Ca2 O6 Re1 Ti1 (P21/c) | r2SCAN+U | formation enthalpy -2.9 eV atom⁻¹
Co1 Li1 O2 (Fd-3m) | HSE06 | theoretical energy band gap 4.4 eV
BiTeI (P3m1) | rev-vdW-DF2 | density ρ 6.70 g/cm3 [measured: density = 6.91 g/cm³ (experimental density)]
Li2 N2 Pt1 (P-3m1) | HSE06, on the structure from r2SCAN+rVV10, of the electrons alone | n (HSE06) 2.958 | birefringence at the HSE06 level 1.020
Ba2 Fe1 O4 (P21/c), u: 10.0, double counting: following, kelvin: 600 | PBEsol+DMFT at 600 K with U = 10 eV | smaller of the magnetic-ion shares of the valence and conduction band edge states in DMFT, taken as 0 when no gap exists or a wide band sets it 40 %
Ti2 Zn1 (R3m) | r2SCAN+D4 | density ρ 5.43 g/cm3 | formation energy with respect to competing phases 170 meV atom⁻¹ | total density of states (TDOS) at EF 0.72 per eV per atom
Ag1 Al1 (P63/mmc) | PET-OMAD-S (machine-learned potential) | elastic tensor component C44 33.79 GPa | ν_VRH 0.369 | longitudinal acoustic velocity (polycrystalline average) 4.724 km s⁻¹ | transverse wave speed cT in a polycrystalline solid 2.154 km s⁻¹ | Debye temperature from elastic constants 286.2 K
Cd1 Pb1 Se2 (P-4m2) | PBEsol | atomic volume 33 Å³ per atom
cubic BaF2 (Fm-3m), P = 2 GPa | PBE+D3(BJ) | atomic volume 20 Å³ per atom [measured: BaF2 (Fm-3m) at ambient pressure: volume = 19.86 Å³/atom (diffraction)]
beta-Zn2V2O7 (C2/m), P = 12 GPa | LDA | theoretical energy band gap 1.8 eV
TaNbMo2 (P2/m) | MACE-MPA-0 (machine-learned potential) | bulk modulus K 253 GPa
Ti (P6/mmm) | PBE | minimum optical phonon frequency ω_min at the Γ point (imaginary modes negative) 135.4 cm-1
Ba2 Fe1 Hg1 S4 (P4/mmm), biaxially strained by -1% in the (110) plane | HSEsol | net magnetic moment μ 0.5 μ_B/atom
B1 LaSb, biaxially strained by -1% in the (001) plane | PBEsol | c-axis resistivity–mean free path product 91.49 10⁻¹⁶ Ω m² | elastic strain energy 3.342 meV atom⁻¹ | mean biaxial stress (tension positive) -1.644 GPa
fluorite-type PtAl2 (Fm-3m), +1.5% biaxial strain in the (110) plane | PET-OMAD-S (machine-learned potential) | elastic strain energy 4.484 meV atom⁻¹ | mean biaxial stress (tension positive) 2.582 GPa
β-NaN3 | WC (remark: doubtful: it includes the strain energy of another functional's geometry) | formation enthalpy -0.1 eV atom⁻¹ [measured: formation enthalpy = 21.7 kJ/mol (298.15 K)]
Br6 K2 Mn1 (P4/mnc) | r2SCAN+rVV10 | density ρ 3.90 g/cm3 | formation energy with respect to competing phases -31 meV atom⁻¹ | energy of cohesion 2.93 eV atom⁻¹
Au1 Sn2 (Fm-3m), in the unit cell of AuGa2 | SevenNet-0 (machine-learned potential) | minimum optical phonon frequency ω_min at the Γ point (imaginary modes negative) 159.4 cm-1
Mg2SiSe4 (Fd-3m) | PBEsol | longitudinal acoustic velocity (polycrystalline average) 4.948 km s⁻¹ | transverse wave speed cT in a polycrystalline solid 2.639 km s⁻¹ | Debye temperature from elastic constants 313.4 K
F7 Pd1 Ru1 (Cccm) | r2SCAN+rVV10 | theoretical energy band gap 0.7 eV
Li2 O4 W1 (P-1) | r2SCAN | ω_max(Γ) without LO-TO splitting 856 cm-1 | differential Raman cross-section per unit volume of the most intense peak between 700 and 1400 cm⁻¹ 409.5 10⁻⁹ per cm and steradian | Raman efficiency summed over all non-longitudinal modes between 700 and 1400 cm⁻¹ 882.2 10⁻⁹ per cm and steradian | area of the dominant Raman band in the 700–1400 cm⁻¹ window normalised to the whole-spectrum area 28 %
In1 Na5 O4 (P-42m) | r2SCAN | density ρ 3.21 g/cm3 | formation energy with respect to competing phases 212 meV atom⁻¹ | energy of cohesion 3.27 eV atom⁻¹
O2 Os1 (P42/mnm), biaxially strained by +2% in the (001) plane | PBE | DOS near EF (about ±0.2 eV) 0.542 states/eV per atom
Tl2MnF6 (F-43m), transition: Néel | r2SCAN+U linear response, Monte Carlo | Néel temperature from linear-response theory 25 K